DFT results

* triclinic CuNi3O6 (P-1), double counting: following, bands: pbesol, kelvin: 600: PBEsol+DMFT at 600 K, paramagnetic DMFT-calculated electronic gap of the paramagnet 0.0 eV, maximum single-axis long-lived local moment of the paramagnetic phase from DMFT 0.97 μ_B, maximum DMFT instantaneous local moment √⟨m_z²⟩ 1.40 μ_B
* orthorhombic Sr2ZnPAs (Cmc2_1): AM05 (remark: doubtful: it includes the strain energy of another functional's geometry) formation energy -0.9 eV/atom
* LaClF2 (Cmcm): r2SCAN meta-GGA n-type DOS effective mass 22 m_0, N_C (300 K) 2.6e+21 cm⁻³, energy separation to the next conduction band 0.00 eV, effective mass (holes) 3.0 m_0, DOS effective mass m*_DOS (holes) 10 m_0, valence-band effective DOS at 300 K 7.9e+20 cm⁻³
* Y6N5F (C2/m), (010) surface, 10.3 Å film: DFT (PBEsol) near-Fermi-level density of states (DOS, window half-width ≈ 0.2 eV) 0.267 states/eV per atom
* skippenite (Bi2TeSe2) (R-3m), electrons: HSE06 with spin–orbit coupling absolute Seebeck coefficient S(T = 600 K) at doping level N = 1e+18 cm⁻³ -131 μV K⁻¹, absolute Seebeck coefficient S(T = 600 K) at doping level N = 1e+19 cm⁻³ -155 μV K⁻¹, absolute Seebeck coefficient S(T = 600 K) at doping level N = 1e+20 cm⁻³ -76 μV K⁻¹
* monoclinic AgAuS (P2_1/m): DFT (PBEsol) V/N 22 Å3/atom
* M-type HoTaO4, chlorine-on-oxygen substitution, at (0.16, 0.29, 0.66), Wyckoff 8f, defect E_form minimized over allowed chemical potentials: r²SCAN with HSE06 band edges (remark: further charges may be stable) ΔE_f(q = +1) with the Fermi energy at the VBM -1.57 eV, ΔE_f(q = 0) with the Fermi energy at the VBM 2.66 eV, ΔE_f(q = -1) with the Fermi energy at the VBM 7.43 eV
* orthorhombic Pd2B(110)/cubic CuI(110) stack: r²SCAN+rVV10 with HSE06 band edges (remark: this method failed a lab check: a barrier's change between two metals on one substrate) Schottky barrier to the conduction band 1.97 eV, Schottky barrier to the valence band 0.58 eV
* cubic Ta2RuAu (Fm-3m): r2SCAN meta-GGA formation energy 0.1 eV/atom
* monoclinic LiNiO2 (P2_1/c): HSE06 hybrid DFT calculated band gap E_g 2.2 eV; vs observed: LiNiO2 (R-3m): band gap = 0.4 eV (powder)
* trigonal ordered In0.5Ga0.5P0.5Sb0.5 (P3m1): r2SCAN meta-GGA wavenumber of the lowest-lying optical phonon at the Brillouin zone centre (negative if imaginary) 37.48 cm^-1
* orthorhombic CuGaTeSe (I2_12_12_1), cobalt-on-copper substitution: the study of a defect (r²SCAN+rVV10, along one configuration coordinate) full width at half maximum of the defect emission at 300 K 0.19 eV, Huang-Rhys factor of the defect 6.9